Calculated properties

- GaAs, under 8 GPa: DFT-r2SCAN computed smallest direct gap 1.711 eV [expt.: GaAs (F-43m) at ambient pressure: band gap = 1.4 eV (300 K)]
- MgZn2Te3 (I-4m2): HSE06@PBE computed smallest direct gap 2.387 eV
- α-CaF2, under biaxial strain of -1% in the (111) plane: GW (G₀W₀@PBE) computed smallest direct gap 10.93 eV [expt.: unstrained CaF2 (Fm-3m): smallest direct gap = 12.1 eV (far-UV reflectance)]
- ZrS2 (I4_1/amd): HSE06@PBE computed smallest direct gap 1.875 eV
- BaLa3Sb3S (P-6m2): DFT-HSE06 computed smallest direct gap 1.628 eV
- ordered W0.75Mo0.25S2 (P-6m2): HSE06@PBE computed smallest direct gap 2.053 eV [expt.: W0.75Mo0.25S2 (alloy, P63/mmc): band gap = 2.27 eV (1 layer, 300 K, scanning tunnelling spectroscopy)]
- YScGaN3 (Imm2): DFT-PBEsol computed smallest direct gap 1.537 eV
- MgBe2N2 (P-3m1), under uniaxial strain of +1% in the [0001] direction, other dimensions fixed: GW (G₀W₀@PBE) computed smallest direct gap 6.504 eV
- La3YO6 (P3m1), (11-20) face, 7.7 Å thick layer: r2SCAN+rVV10 computed smallest direct gap 3.250 eV
- ordered Sc0.5Al0.5N (P3m1), under biaxial strain of +2.4% in the (0001) plane: WC computed smallest direct gap 2.808 eV
- In2AlN3 (P-3m1), +2.4% uniaxial strain along [0001]: HSE06@PBE computed smallest direct gap 1.904 eV
- SnGeS2 (P4/nmm): HSE06@PBE computed smallest direct gap 0.644 eV